Calculated properties

Q: What does LDA give for a Ta3AsP2(11-20) slab (P-6m2) (9.9 Å film)?
A: The N(E) within ~0.2 eV of EF is 0.474 states/eV per atom.

Q: What does HSE06 give for Cs3Pb2Br3Cl4 (Immm)?
A: The calculated electronic band gap is 2.76 eV.

Task: estimate the r2SCAN result for YScO3 (Ibca) (at 300 K).
Answer: median mean free path (MFP) of heat-conducting phonons 57 nm, median group velocity vg of the heat carriers 3.7 km s⁻¹ and thermal-conductivity-weighted median phonon lifetime 13 ps

Q: What does PET-OMat-S (machine-learned potential) give for SrPd2In (P63/mmc) (-0.5% uniaxial strain along [11-20])?
A: The lowest zone-centre optic mode frequency (negative when imaginary) is 37.87 cm⁻¹.

Experimentally, YAlO3 (orthorhombic distorted perovskite (Pbnm), Pnma) has an electronic permittivity of 3.677 (single crystal, along a, 300 K, spectroscopic ellipsometry).
Task: estimate the r2SCAN result for YAlO3 (Pmc21).
Answer: main Raman peak position 143 cm⁻¹, percentage contribution of the strongest mode to the total integrated Raman intensity 20, Raman scattering efficiency of the most intense mode 16 ×10⁻⁹ per cm per sr, total Raman scattering efficiency 81 ×10⁻⁹ per cm per sr and average electronic permittivity εel 3.70

Task: estimate the r2SCAN result for Ba6Au2Al (Immm).
Answer: nearest-neighbour spacing d(Au–Au) 2.94 Å, nearest-neighbour bond length d(Ba–Au) 3.30 Å and nearest-neighbour bond length d(Ba–Al) 3.59 Å

Q: What does r2SCAN+rVV10 give for Ba3In2As4 (Pnnm)?
A: The n(Ba 5p) per atom summed over filled states is 6.0, the normalized first moment of the occupied Ba 5p projected density of states about the VBM is -13.23 eV, the n(In 5s) per atom summed over filled states is 1.1, the normalized first moment of the occupied In 5s projected density of states about the VBM is -5.73 eV, the n(In 5p) per atom summed over filled states is 1.8 and the n(As 4s) per atom summed over filled states is 1.7.

Task: estimate the r2SCAN+U result for RbPbCuF6 (Imma).
Answer: n(Rb 4p) per atom summed over filled states 6.0, normalized first moment of the occupied Rb 4p projected density of states about the VBM -8.27 eV, n(Pb 6s) per atom summed over filled states 1.9, normalized first moment of the occupied Pb 6s projected density of states about the VBM -4.59 eV, n(Pb 6p) per atom summed over filled states 0.6 and normalized first moment of the occupied Pb 6p projected density of states about the VBM -3.46 eV

Q: What does MACE-MPA-0 (machine-learned potential) give for IrNiCu3Al5 (P4mm)?
A: The bulk modulus K is 155 GPa.

Q: What does r2SCAN+U+rVV10 give for SnV2Cl6 (C2/m)?
A: The magnetization M is 0.00 μ_B/atom.

Q: What does r2SCAN with HSE06 band edges give for a F dopant on a S site (F_{S}) in Mg3ZnS4 (P-43m) (remark: further charges may be stable)?
A: The E(+/-) - E_VBM is 3.35 eV and the E_CBM - E(+/-) is 0.75 eV.

Q: What does r2SCAN with HSE06 band edges give for a P dopant on a S site (P_{S}) in Y4N2S3 (Pnnm) (site 4g at 0.3 0.8 0)?
A: The E(3+/-) - E_VBM is 1.00 eV and the E_CBM - E(3+/-) is 1.13 eV.